First-principles data

triclinic Bi2CuF11 (No. 2) was studied in r²SCAN+U, where its calculated band gap equals 0.11 eV.
trigonal Pb3Zn5S6Se2 (No. 156) was studied in r2SCAN meta-GGA, where its calculated band gap equals 0.00 eV.
rhombohedral InCrO2 (No. 166) (ε_biax = +1.5% in the (11-20) plane) was studied in DFT (PBEsol), where its calculated band gap equals 0.00 eV.
orthorhombic CsSr2PaS5 (No. 71) was studied in HSE06 hybrid DFT, where its calculated band gap equals 2.52 eV.
Within HSE06 hybrid DFT, NaAg2AsS4 (I-42m) is found to have a calculated band gap of 2.09 eV.
Within DFT (PBEsol), trigonal CdZn5Se6 (No. 156) is found to have a calculated band gap of 0.86 eV. Experiment gives CdZn5Se6 (alloy, F-43m) a band gap of 2.43 eV (295 K, free-exciton photoluminescence).
tetragonal HfGeO4 (No. 88) was studied in HSE06 hybrid DFT, where its calculated band gap equals 6.21 eV.
Within DFT (PBEsol), KPbGeO3F (P-6m2) is found to have a calculated band gap of 2.51 eV.
Within r2SCAN meta-GGA, cubic Ti6Ga2H (No. 225) is found to have a calculated band gap of 0.00 eV.
Within r2SCAN meta-GGA, monoclinic CaY2HfP4 (No. 10) is found to have a calculated band gap of 0.00 eV.
Within HSE06 hybrid DFT, perovskite NaOsO3 is found to have a calculated band gap of 1.69 eV. Measurements on it find a band gap of 0.1 eV (extrapolated to 0 K, by optical conductivity).
Within HSE06 hybrid DFT, Na2ScOsO6 (C2/m) is found to have a calculated band gap of 0.34 eV.